Computed values

formula	symmetry	case	method	remark	calculated bandgap [eV]	expt.
TiS3	P21/m	-	AM05	it relaxed far from the starting structure	0.20	optical gap 1.07 eV (at an unstated temperature, from the photocurrent's spectrum, on interconnected ribbons)
Cd2Sn3O8	C2/m, #12	-	DFT-r2SCAN	-	1.88	-
Ni3IrO5	Pm, #6	-	r2SCAN+U	-	0.00	-
Cs2RuZnC6N6	Fm-3m, #225	-	DFT-HSE06	-	5.79	-
GaInAsSb	P3m1	-	DFT-r2SCAN	-	0.00	-
lithium strontium orthosilicate	P3121, #152	-	DFT-HSE06	-	6.47	-
silver tantalate	C2/m, #12	-	PBE0	-	3.99	-
AgFe2Cl6	C2, #5	-	DFT-HSE06	-	1.66	-
CsDyCdSe3	Cmcm, #63	-	r2SCANh	4f levels left out	3.23	band gap 2.57 eV (single crystal, (010) face)
VMoFe2As4	Pm, #6	-	HISS	-	0.00	-
Ba6HfO8	Fm-3m, #225	at 1 gigapascals	DFT-PBEsol	-	2.59	-
Ag6(TeO6)(O2)	R-3, #148	-	DFT-HSE06	-	0.67	-
CsRb2Tl3Br6	C2/m, #12	-	r2SCAN+rVV10	-	3.44	-
InTi2C	R-3m, #166	-	DFT-PBEsol	-	0.00	InTi2C (P63/mmc): band gap 0 eV (a metal, no gap)
Ti2MoPt	Fm-3m	-	HSE12s	-	0.00	-
Ca4Ag2ZnGa	R-3m	-	DFT-r2SCAN	-	0.00	-
TiAu2	I4/mmm	-2.4% biaxial strain in the (100) plane	mBEEF	-	0.00	-
caesium uranate	I4/mmm, #139	-	HSEsol	-	3.74	-
Sr2MnSnO6	I4/m	-2.4% biaxial strain in the (001) plane	LDA+U	-	1.05	-
(10-10) Mg4Rh2Ag3 surface	P-3m1, #164	d_slab = 7.7 Å	DFT-HSE06	-	0.00	-
ScRuIrSi	F-43m	-	DFT-HSE06	-	0.35	-
CaGe38TcTe8Se32	P1	-	DFT-HSE06	-	1.17	-
PdV3O9	C2/c, #15	-	DFT-r2SCAN	-	0.51	-
C25H20N2O8	P1, #1	-	DFT-HSE06	-	2.65	-
La3CuGeS7	P63, #173	-	DFT-HSE06	-	2.70	band gap 2.57 eV (hexagonal, approximate)
MnCo2Ni	P4/mmm, #123	-	r2SCAN+rVV10	not the ground state; doubtful	0.00	-
Tm4Zr3O12	P-1	-	DFT-r2SCAN	4f levels left out	4.73	-
Rb6OTe2	Fm-3m, #225	at the lattice parameters of Cs6OTe2	DFT (LDA)	-	1.14	-
NaBa2TcN4	Pmmn, #59	-	DFT-HSE06	-	2.25	-
indium monoiodide	Fm-3m, #225	at the lattice parameters of InAt	WC	-	0.91	-
K3Bi2ScTe6	C2/m, #12	-	DFT-HSE06	-	2.12	-
wurtzite BP	P63mc	+0.8% uniaxial strain along [11-20]	CAM-B3LYP	-	4.77	unstrained BP (F-43m): band gap 2.1 eV (indirect)